1. Li<sub>2</sub>TiV<sub>2</sub>S<sub>6</sub> (C2/m, monoclinic): r2SCAN meta-GGA μ_0M_s 0.25 T, spin polarisation at the Fermi level 100 %
2. HfTi4VN6 (P3m1): N12 D(E) averaged from about 0.4 eV below to about 0.4 eV above E<sub>F</sub> 0.499 states/eV per atom
3. LiGa(CO<sub>3</sub>)<sub>2</sub> (R-3, rhombohedral): r2SCAN meta-GGA main component V<sub>zz</sub> of the EFG tensor at Li -0.079 ×10²¹ V/m², (V<sub>xx</sub> − V<sub>yy</sub>)/V<sub>zz</sub> at the Li site 0.00, magnitude of C<sub>Q</sub>(Li) 0.076 MHz, max. NQR freq. (Li) 0.038 MHz, main component V<sub>zz</sub> of the EFG tensor at Ga -0.40 ×10²¹ V/m², (V<sub>xx</sub> − V<sub>yy</sub>)/V<sub>zz</sub> at the Ga site 0.00
4. BaPdTeO6 (P312): r2SCAN meta-GGA (remark: signs depend on the cell's orientation) piezoelectric matrix element e<sub>14</sub> (stress-charge form) -0.06 C/m², piezoelectric matrix element e<sub>22</sub> (stress-charge form) -0.34 C/m²
5. MgZr<sub>3</sub>Pd<sub>12</sub> (P4/mmm, tetragonal): r2SCAN meta-GGA main component V<sub>zz</sub> of the EFG tensor at Mg 0.19 ×10²¹ V/m², (V<sub>xx</sub> − V<sub>yy</sub>)/V<sub>zz</sub> at the Mg site 0.00, magnitude of C<sub>Q</sub>(Mg) 0.930 MHz, max. NQR freq. (Mg) 0.279 MHz
6. Fm-3m SnF<sub>3</sub> (110) covered by P4<sub>1</sub>2<sub>1</sub>2 SiO<sub>2</sub> (100): r2SCAN+rVV10 minimum atom–atom distance between film and substrate 1.58 angstrom
7. BaCa3Sn8 (R32): GGA-PBEsol D(E) averaged from about 0.4 eV below to about 0.4 eV above E<sub>F</sub> 0.315 states/eV per atom
8. Sr2PbHfO6 (P21/c): r2SCAN meta-GGA energy above the ground-state hull 6 meV atom⁻¹, atomization energy per atom 5.77 eV per atom, crystallographic density D<sub>x</sub> 7.72 g/cc, formation enthalpy with spin-orbit coupling -2.761 eV per atom
9. ordered Ga<sub>0.75</sub>Al<sub>0.25</sub>P (P-4m2, tetragonal), +1.5% biaxial strain in the (001) plane, other dimensions held: DD-r2SCANH computed minimum vertical band gap 2.290 eV
10. BiSF (Pnma, orthorhombic), 2D form, 1 layer: HSE06+D3(BJ) computed bandgap 2.9 eV
11. ScAgInSn (Pmmm), (111) surface, ending in ScAgInSn over ScAgInSn: r2SCAN meta-GGA work function 4.1 eV
12. GaAl2Ge (R3m): r2SCAN meta-GGA n(Ge 4s) per atom summed over filled states 1.4, barycentre of the filled part of the Ge 4s band referenced to the Fermi energy -8.41 eV, n(Ge 4p) per atom summed over filled states 2.8, barycentre of the filled part of the Ge 4p band referenced to the Fermi energy -3.54 eV
13. CsRbSn2Sb2 (P3m1), 119Sn Mössbauer spectrum: r2SCAN+rVV10 mean isomer shift δ with respect to CaSnO<sub>3</sub> or SnO<sub>2</sub> 2.44 mm/s
14. Rb<sub>3</sub>CeAc<sub>2</sub>Se<sub>6</sub> (C2/m, monoclinic): r2SCAN+rVV10 n(Rb 4p) per atom summed over filled states 6.0, barycentre of the filled part of the Rb 4p band referenced to the valence band edge E<sub>v</sub> -11.49 eV, n(Ce 5d) per atom summed over filled states 1.7, n(Ce 4f) per atom summed over filled states 1.2, barycentre of the filled part of the Ce 4f band referenced to the valence band edge E<sub>v</sub> -0.20 eV, n(Ac 6d) per atom summed over filled states 1.8
15. La<sub>3</sub>Mg<sub>3</sub>TlIn<sub>2</sub> (P-62m, hexagonal): r2SCAN meta-GGA R(450 nm) 59 %, R(550 nm) 64 %, R(633 nm) 64 %, R(650 nm) 63 %
16. BaSb (P-62m), La substituting for Ba (site 2 of 2), 1 in 18: SG4 (remark: doubtful: it includes the strain energy of another functional's geometry) substitution energy -0.1 eV
17. ordered Mg<sub>0.5</sub>Zn<sub>0.5</sub>Te (Pna2<sub>1</sub>, orthorhombic): r2SCAN+rVV10 RMS atomic displacement (Te, a axis, 298 K) 0.119 angstrom, u<sub>rms</sub>(Te) along b at 298 K 0.118 angstrom, rms vibrational amplitude of tellurium in the c direction at 298 K 0.117 angstrom
18. C<sub>7</sub>H<sub>4</sub>Br<sub>2</sub>Se (P2<sub>1</sub>/m, monoclinic): HSE06+D3(BJ) computed minimum vertical band gap 1.853 eV
19. Ni<sub>2</sub>Zn<sub>3</sub>Ge(100) slab (Fd-3m, cubic), half a layer of Zn termination above Zn: r2SCAN meta-GGA change in distance of the outermost Zn atoms from the slab midplane on relaxation -0.48 angstrom
20. WRh2Pt2 (C2/m): r2SCAN meta-GGA CIELAB lightness L* 86, color coordinate a* -2, b* value 0.00, chroma C* 2
21. LiTbSe<sub>2</sub> (R-3m, rhombohedral), interstitial hydrogen, in the growth that favours it most: r2SCAN with HSE06 band edges defect formation energy ΔH<sub>D</sub>,q (q = +1, E<sub>F</sub> = E<sub>V</sub>) 0.57 eV, defect formation energy ΔH<sub>D</sub>,q (q = 0, E<sub>F</sub> = E<sub>V</sub>) 2.54 eV, defect formation energy ΔH<sub>D</sub>,q (q = -1, E<sub>F</sub> = E<sub>V</sub>) 3.33 eV
22. LiLaNiSn (F-43m, cubic), 119Sn Mössbauer spectrum: r2SCAN meta-GGA chemical isomer shift of tin relative to SnO<sub>2</sub> or CaSnO<sub>3</sub> 1.68 mm/s, Sn quadrupole splitting 0.00 mm/s
23. K3AsS3 (P213): r2SCAN+rVV10 maximum phonon wavenumber 367 cm-1, highest zone-center longitudinal optical phonon frequency 367 cm-1, average phonon frequency 157 cm-1, T<sub>D</sub> derived from the average phonon frequency 301 K, largest phonon band gap 77 cm-1, energy of zero-point lattice vibrations 29.1 meV atom⁻¹
24. GaSb/In<sub>0.875</sub>Al<sub>0.125</sub>As<sub>0.375</sub>Sb<sub>0.625</sub> heterojunction, pseudomorphic on GaSb(001): HSE06 with spin–orbit coupling conduction band offset E<sub>c</sub>(In<sub>0.875</sub>Al<sub>0.125</sub>As<sub>0.375</sub>Sb<sub>0.625</sub>) − E<sub>c</sub>(GaSb) -0.422 eV, valence band offset E<sub>v</sub>(GaSb) − E<sub>v</sub>(In<sub>0.875</sub>Al<sub>0.125</sub>As<sub>0.375</sub>Sb<sub>0.625</sub>) 0.0710 eV, computed band gap E<sub>g</sub> of GaSb 0.589 eV, computed band gap E<sub>g</sub> of In<sub>0.875</sub>Al<sub>0.125</sub>As<sub>0.375</sub>Sb<sub>0.625</sub> 0.238 eV
25. AgBi3O6 (P21/c): r2SCAN meta-GGA mean Bader atomic volume of silver 17.9 Å^3, mean Bader atomic volume of bismuth 16.4 Å^3, mean Bader atomic volume of oxygen 13.5 Å^3
26. Mg<sub>3</sub>V<sub>2</sub>O<sub>8</sub> (R-3m, rhombohedral), interstitial oxygen: r2SCAN with HSE06 band edges E(3+/2+) - E<sub>VBM</sub> 0.06 eV, E<sub>CBM</sub> - E(3+/2+) 4.92 eV, E(2+/1+) - E<sub>VBM</sub> 0.59 eV, E<sub>CBM</sub> - E(2+/1+) 4.39 eV, E(1+/0) - E<sub>VBM</sub> 1.71 eV, E<sub>CBM</sub> - E(1+/0) 3.27 eV
27. Ru<sub>3</sub>Sn<sub>7</sub> (Im-3m, cubic): r2SCAN meta-GGA main component V<sub>zz</sub> of the EFG tensor at Ru -6.20 ×10²¹ V/m², (V<sub>xx</sub> − V<sub>yy</sub>)/V<sub>zz</sub> at the Ru site 0.00, magnitude of C<sub>Q</sub>(Ru) 69.0 MHz, max. NQR freq. (Ru) 20.7 MHz
28. Na8OBr3Cl3 (R-3m): HSE06 hybrid DFT computed bandgap 3.8 eV
29. Sr<sub>4</sub>Cu<sub>2</sub>O<sub>7</sub> (Cmmm, orthorhombic): r2SCAN+rVV10 ΔH<sub>f</sub> -2.1 eV per atom
30. Fm-3m NdTe(100) on R-3m B6P(10-11): r2SCAN+rVV10 with HSE06 band edges (remark: this method failed a lab check: a barrier's change between two metals on one substrate; 4f levels left out) Schottky barrier Φ<sub>n</sub> 1.07 eV, Schottky barrier Φ<sub>p</sub> 2.14 eV
31. Hf<sub>3</sub>TaC<sub>4</sub>(100) slab (Pm-3m, cubic): the study of adsorption in HSE06 (starting from r2SCAN's structures) H adsorption energy (HSE06) -0.34 eV
32. NiTa2O6 (P42/mnm): r2SCANh spin magnetic moment of Ni 1.71 Bohr magnetons; vs experimental value: ordered moment = 1.6 μB (for Ni, 1.5 K, neutron powder diffraction)